First-principles data

Formula & Space group & Case & experiment & Functional & Remark & Result \\
\hline
tetragonal intermetallic YTi2Mn3 & P4/mmm, tetragonal & - & - & MACE-MPA-0 (machine-learned potential) & - & lowest optical phonon at the zone centre (negative if imaginary) 76.43 cm⁻¹ \\
monoclinic KTi2Br7 (potassium titanium bromide) & P2_1/m, monoclinic & - & - & r2SCAN+U+rVV10 & - & electrons per atom (filled shells, K 3p) 6.0; band centre from the valence band top (filled shells, K 3p) -13.28 eV; electrons per atom (filled shells, Ti 3d) 2.5; band centre from the valence band top (filled shells, Ti 3d) -1.93 eV; electrons per atom (filled shells, Br 4p) 5.4; band centre from the valence band top (filled shells, Br 4p) -2.41 eV \\
Zr3PbO & Cmcm & (010) surface, ending in 2 Pb over 2 Zr & - & DFT (r2SCAN) & - & work function 4.57 eV \\
orthorhombic intermetallic ScZrGa4 & Imm2, orthorhombic & - & - & hybrid DFT (HSE06) & - & density of states within about 0.2 eV of the Fermi level 0.301 states/eV per atom \\
SrNiGa3 & I4mm & neutral Ga vacancy (5-fold site), 25-atom cell & - & DFT (r2SCAN) & - & density of states within about 0.4 eV of the Fermi level 0.498 states/eV per atom \\
Cs2HgAsI6 & Fm-3m & - & - & r2SCAN+rVV10 & - & volume 41.4 Å³ per atom \\
PtRhTe6 & R-3 & - & - & r2SCAN+rVV10 & - & electrons per atom (filled shells, Pt 5d) 8.8; band centre from the Fermi level (filled shells, Pt 5d) -4.35 eV; electrons per atom (filled shells, Rh 4d) 8.3; band centre from the Fermi level (filled shells, Rh 4d) -3.19 eV; electrons per atom (filled shells, Te 5s) 1.9; band centre from the Fermi level (filled shells, Te 5s) -11.71 eV \\
hexagonal Ti6SiTe2 & P-62m, hexagonal & - & - & DFT (r2SCAN) & - & magnetisation 0.18 T; spin polarisation at Fermi level 48 % \\
chalcostibite CuSbS2 & Pnma & +3.6% uniaxial strain along [100], other dimensions held & unstrained CuSbS2 (Pnma): smallest direct gap = 1.45 eV (powder, diffuse reflectance) & hybrid DFT (HSE06) & - & theoretical smallest direct gap 1.650 eV; energy relative to the unstrained cell 7.706 meV/atom; uniaxial stress, positive in tension 3.121 GPa \\
Li4Au2PbSn & P-4m2 & - & - & DFT (r2SCAN) & - & nearest neighbours (Au–Sn) 2.78 Å; nearest neighbours (Li–Au) 2.78 Å; nearest neighbours (Li–Li) 2.81 Å; nearest neighbours (Li–Pb) 2.87 Å \\
monoclinic C8H4O4Sn & C2, monoclinic & hole transport & - & HSE06 with spin–orbit coupling & The holes are so heavy that they may hop rather than move in bands, which the calculation assumes & Seebeck coefficient at 300 K (doping 1e+18 per cm³) 725 μV/K; Seebeck coefficient at 300 K (doping 1e+19 per cm³) 527 μV/K; Seebeck coefficient at 300 K (doping 1e+20 per cm³) 328 μV/K; Seebeck coefficient at 300 K (doping 1e+21 per cm³) 124 μV/K \\
two-layer SiP slab & - & - & - & r2SCAN+rVV10 & this method failed a lab check: normal stiffness & normal stiffness 37.5 GPa/nm \\